First-principles data

P63/mcm Hf5Al3N(10-10) on Fd-3m ZnGa2O4(110) by r2SCAN+rVV10 → shortest distance across the interface 2.03 Å, interfacial dipole 0.45 eV
Ba2AsTe4 (#11) by r2SCAN+rVV10 → V/N 36 A^3/atom
ZrSiS (#129) by r²SCAN → u_rms of Zr along c at 298 K 0.059 Å, rms vibrational amplitude of zirconium in a direction perpendicular to c at 298 K 0.057 Å, u_rms of Si along c at 298 K 0.067 Å, rms vibrational amplitude of silicon in a direction perpendicular to c at 298 K 0.065 Å, u_rms of S along c at 298 K 0.071 Å, rms vibrational amplitude of sulfur in a direction perpendicular to c at 298 K 0.064 Å
LaY3Al8 (#156) by r²SCAN → Al–Al nearest-neighbor distance 2.73 Å, dNN(Y–Al) 3.23 Å, dNN(La–Al) 3.29 Å
LiCdPuO5 (#15) by r2SCAN+U → theoretical Eg 1.7 eV
La3NiAg (#12) by r²SCAN → (ρλ)_max (worst transport axis) 31.1 ×10⁻¹⁶ Ω m²
SrPb5Br12 (#12) by r2SCAN+rVV10 → energy above the convex hull 42 meV per atom, E_coh per atom 3.20 eV per atom, crystal density 5.44 g/cm^3, ΔHf (incl. SOC) -1.161 eV per atom
Ba2Ti6O11N2 (#8) by r²SCAN → V/N 13 A^3/atom
rhombohedral Sr2NI(10-11)/trigonal Se(10-10) interface by r2SCAN+rVV10 → interface separation energy 0.52 J m-2, shortest distance across the interface 1.79 Å, interfacial dipole -0.31 eV
NbV4Ni4P4 (#87) by r²SCAN → niobium 4d occupation number per atom 4.5, mean energy of the filled niobium 4d states measured from the Fermi level -2.95 eV, vanadium 3d occupation number per atom 4.1, mean energy of the filled vanadium 3d states measured from the Fermi level -2.20 eV, nickel 3d occupation number per atom 8.8, mean energy of the filled nickel 3d states measured from the Fermi level -2.50 eV
HfTaB4 (#71) by BEEF-vdW → E_f -0.8 eV per atom
Cs3TlF4 (R3m), -1% biaxial strain in the (0001) plane by PET-MAD-S 1.6 (machine-learned potential) → lowest optical phonon frequency at Γ (imaginary shown as negative) 29.03 1/cm
Zr2Ni2GaBi (#122), T = 300 K by r²SCAN → cubic anharmonic force as a percentage of the harmonic force at classical thermal displacements 13, percentage of the inverse lifetime of heat-carrying phonons due to four-phonon collisions 3, percentage of lattice thermal conductivity from wave-like tunnelling 2
FeTiO3 (#9) by r2SCAN+U → energy above the convex hull 25 meV per atom, crystal density 4.79 g/cm^3; vs experimental value: FeTiO3 (ilmenite, R-3): density = 4.7 g/cm³ (specific gravity)
Au3Cd (#221) by r²SCAN → V/N 18 A^3/atom; vs experimental value: Au3Cd (P4/mmm): volume = 17.46 Å³/atom (diffraction)
LaTaO4 (#141) by vdW-DF-cx → lowest optical phonon frequency at Γ (imaginary shown as negative) 56.68 1/cm
Ca3Ga2N4 (#15), (100) surface plane, outermost layer a half-occupied layer of Ca, subsurface CaN, from the bulk band edges by r²SCAN → conduction band minimum below the vacuum level -0.4 eV
Sb2TeS2 (R-3m) by r2SCAN+rVV10 → pressure coefficient of the band gap dE_g/dP -71.4 meV/GPa, theoretical band gap volume deformation potential 2.21 eV, theoretical direct band gap deformation potential ∂Eg,dir/∂ln V 2.15 eV, bulk modulus −V(∂P/∂V) 30.9 GPa
Sr6CuNi4O15 (#5) by HSE06 → theoretical direct band gap 2.19 eV
Pnma Cr3C2(001) on P42/mnm GeO2(100), fit 3 by r2SCAN+rVV10 (remark: this method failed a lab check: work of separation) → interface separation energy 2.91 J m-2
AlInN2 (P-4m2) by PBEsol → aggregate shear-wave velocity VS 3.776 km/s, elastic Debye temperature θD 536.9 K
hexagonal NiAs(10-10) on cubic LiCl(100) by r2SCAN+rVV10 with HSE06 band edges (remark: this method failed a lab check: a barrier's change between two metals on one substrate) → Schottky barrier height for electrons 4.98 eV, Schottky barrier height for holes 2.91 eV
Sr2Pt3Zn (#194) by r²SCAN → E_f -0.8 eV per atom
amorphous SiO2, Br on O's site, mean over sites by HSE06 (remark: this method failed its lab check; a learned potential made the glass; HSE06 spreads holes too much in silica; the carrier often lies away from the defect) → (+/0) donor level above the valence band 5.08 eV, (+/0) donor level below the conduction band 2.41 eV, (0/-) acceptor level above the valence band 5.16 eV, (0/-) acceptor level below the conduction band 2.33 eV, (+/-) transition level above the valence band 5.12 eV, (+/-) transition level below the conduction band 2.37 eV
wurtzite CuH by r²SCAN → copper 3d occupation number per atom 9.8, centroid of the occupied Cu 3d PDOS (E_VBM = 0) -3.25 eV, hydrogen 1s occupation number per atom 1.4, centroid of the occupied H 1s PDOS (E_VBM = 0) -7.03 eV
BaAs2N (#12) by HISS (remark: doubtful) → theoretical min. direct gap 0.779 eV
ZnNiO2 (R-3m) by r2SCAN+U → effective mass of holes in the a–b plane 1.2 mₑ, hole effective mass along the c axis 6.3 mₑ
BiGa2AlSe6 (#15) by r2SCAN+rVV10 → Ga quadrupolar coupling constant CQ (absolute value) 27.0 MHz, maximum gallium nuclear quadrupole resonance (NQR) frequency 13.7 MHz, EFG tensor eigenvalue Vzz for Al -1.49 ×10²¹ V/m², Al-site field-gradient asymmetry parameter 0.38, Al quadrupolar coupling constant CQ (absolute value) 5.29 MHz, maximum aluminum nuclear quadrupole resonance (NQR) frequency 1.55 MHz
TaAlB4 (#191) by r²SCAN → average Bader charge of Ta 1.41 e, average Bader charge of Al 2.35 e, average Bader charge of B -0.94 e
K2SiH6 (P-3m1) by AFQMC → E_coh per atom 2.503 eV per atom
La3FeBi (R3m) by r2SCAN+rVV10 → density of states at the Fermi level 0.79 per eV per atom
Pd2B (#194) by HSE06 (remark: doubtful; without LO-TO splitting) → ω_max(Γ) 553 1/cm